First-principles data

KScTi2O6 (space group Pmc21) by r²SCAN → calculated smallest direct gap 3.19 eV
lanthanum bismuth bromide La5Bi3Br (space group #193) by r²SCAN → magnetic moment per atom 0.00 Bohr magnetons per atom
lithium silver bromide LiAgBr2 (space group #115), temperature: 300 by PET-OMAD, anharmonic (SCPH) (on a structure that the potential relaxed and DFT didn't) → lowest static mode wavenumber in the superlattice at 300 K from SCPH using a machine-learned force field 13 cm⁻¹, static-limit frequency of the lowest-lying mode that doubles the unit cell, from SCPH at 300 K with a machine-learned force field 20 cm⁻¹, lowest static optical phonon frequency at Γ, if that mode is polar (SCPH, ML potential, 300 K) 36 cm⁻¹, degree of anharmonicity σ at 300 K from SCPH with a machine-learning potential 0.46, F_vib(300 K, SCPH, MLIP) -57.7 meV atom⁻¹, lowest temperature of dynamical stability from SCPH with an MLIP 0.0 K
B2 ScRu (space group Pm-3m) by PBEsol → ΔEf -0.49 eV/atom; vs experiment: formation enthalpy -0.461 eV per atom (by direct synthesis calorimetry)
lanthanum nickel hydride LaNi5H3 (space group #183) by r²SCAN (remark: the magnetic order is undecided) → magnetic moment per atom 0.00 Bohr magnetons per atom
tetragonal BiOCl (space group #129) by r²SCAN+D3 → combined spectral width of the hyperbolic regions 279 cm⁻¹, frequency of the lowest-lying optical mode 69 cm⁻¹
(CNCl)4(CCl4) (space group I-4) by r²SCAN+rVV10 → ΔEf 0.14 eV/atom
zinc-blende BN, 16 GPa by PBEsol → atomic volume 5.6 Å3/atom; vs experiment: BN (F-43m) at ambient pressure: volume 5.91 Å³/atom (diffraction)
LiBr3·2H2O (space group P1) by r²SCAN+rVV10 → density 2.83 g/cc
Mn2LuSiC (space group #63), double counting: fixed, kelvin: 600 by PBEsol+DMFT at 600 K with a fixed double counting, paramagnetic → paramagnetic DMFT band gap 0.0 eV, mass enhancement m*/m from DFT+DMFT 2.1, DMFT Sommerfeld coefficient per mole of formula units 31.0 mJ/(mol K²), largest long-lived local moment along one axis in paramagnetic DMFT 1.0 μB, largest equal-time local moment along one axis in DMFT 2.17 μB
strontium beryllium nitride SrBe2N2 (space group #140) by r²SCAN → optical dielectric constant 4.66, frequency of the lowest-lying optical mode 125 cm⁻¹, highest zone-centre vibrational frequency including the LO shift 1093 cm⁻¹, polar coupling factor 1/ε(∞) − 1/ε(0) 0.131
intermetallic Li2AuAl (space group #216) by r²SCAN → atomic volume 14.7 Å3/atom
intermetallic HfFe4Co (space group #216) by r²SCAN → atomic volume 13.2 Å3/atom
Sn3Si2Ge11 (space group Pm) by LDA → ΔEf 0.07 eV/atom
niningerite (MgS) by PBEsol → average lattice thermal conductivity at 300 K 18.70 W/(m K), direction-averaged lattice contribution to the thermal conductivity at 300 K with every element isotopically pure 19.73 W/(m K)
gallium aluminum nitride GaAl2N3 (space group #164) by GLLB-SC → calculated smallest valence-to-conduction band gap at the same k-point 5.801 eV; vs experiment: GaAl2N3 (alloy, P63mc): band gap 4.87 eV (film, optical transmittance and reflectance)
scandium indium nitride ScInN2 (space group #166), (10-10) biaxial strain, ε = +2.4% by PW91 → calculated smallest valence-to-conduction band gap at the same k-point 2.156 eV
CuGaSe2:Be ([Be] = 10^18 cm⁻³, growth temperature 600 °C, anion share 1, Cu share 0.8) by VASP (PBEsol with hybrid band edges) → log₁₀(p/cm⁻³) 17.57, log10 of the compensating charge density in e/cm³ 20.04, log10 concentration at the solubility limit (at./cm³) 20.51, thermodynamic supersaturation -0.449 eV
MgSiP2 (space group #115) by r²SCAN → magnetic moment per atom 0.00 Bohr magnetons per atom
intermetallic CsAu3Sn4 (space group #164) by r²SCAN → magnetic moment per atom 0.00 Bohr magnetons per atom
LaPS (space group #11) by HSE06 → calculated smallest direct gap 1.19 eV
MnSe2 (space group Pnnm) by HSE06 → calculated smallest direct gap 0.68 eV
sodium lithium titanium fluoride NaLiTiF6 (space group #149) by r²SCAN+rVV10 (remark: or more) → average electron effective mass 50.00 m₀
silver fluoride AgF3 (space group #20) by r²SCAN → calculated smallest direct gap 0.20 eV
intermetallic MoPd3 (space group #139), with the lattice vectors of NbPd3 by r²SCAN → DOS within ~0.2 eV of EF 0.767 states/eV per atom, average Fermi velocity 3.782 10⁵ m/s, isotropically averaged Drude plasma energy 4.686 eV, basal-plane Drude plasma energy ħω_p 5.409 eV, ħω_p,c 2.717 eV, product of resistivity and electron mean free path, averaged over directions 9.896 10⁻¹⁶ Ω m²
intermetallic ZrFeAl5 (space group #123) by r²SCAN → density 4.13 g/cc, energy above the convex hull of competing phases 19 meV atom⁻¹, cohesive energy Ec 4.44 eV/atom, DOS at the Fermi level 0.41 per eV per atom
cesium calcium chloride Cs2CaCl4 (space group #139) by G0W0 with the Bethe-Salpeter equation (from r²SCAN) → calculated optical energy gap from BSE on top of G0W0 7.25 eV, lowest direct excitonic transition energy from G₀W₀ and the Bethe–Salpeter equation 7.35 eV, calculated exciton binding energy included in the optical gap 1.05 eV
IrBeGe (space group Pnma) by r²SCAN → density 11.78 g/cc, energy above the convex hull of competing phases 70 meV atom⁻¹, cohesive energy Ec 5.30 eV/atom, DOS at the Fermi level 0.21 per eV per atom
intermetallic Au9Cd2 (space group #2) by r²SCAN → bandwidth of hyperbolic dispersion 0.00 eV, C* value in CIELAB colour space 29, L* 90, color coordinate a* 7, b* 28, lowest principal plasma energy 7.71 eV
sodium lithium cobalt oxide NaLiCo2O4 (space group #166), (1+1) SL by PBEsol → density 5.108 g/cc, average nearest-neighbor distance 1.989 angstrom, unit-cell edge length a 2.854 angstrom, c-axis length 29.29 angstrom, Li–neighbour distance averaged over the 6 closest atoms 2.098 angstrom, Na–neighbour distance averaged over the 6 closest atoms 2.312 angstrom
HfZr3N4 (space group P4/mmm) by PBEsol → C33 607.3 GPa, C44 125.2 GPa, Hill-averaged Poisson ratio 0.252, longitudinal sound velocity vl (polycrystalline) 7.367 km s⁻¹, transverse elastic wave velocity in the polycrystal 4.240 km s⁻¹, θD^el 617.6 K
lithium platinum boride Li2Pt3B (space group #212) by r²SCAN → solar absorptivity of a planar surface 37 %, plasmonic quality factor −ε1/ε2 at 633 nm 0.32, R(633 nm) 59 %, T_vis (daylight, 10 nm thick film) 25 %, polarization contrast in reflectance at 633 nm 0 points, ratio of the second-largest to the largest principal plasma energy 1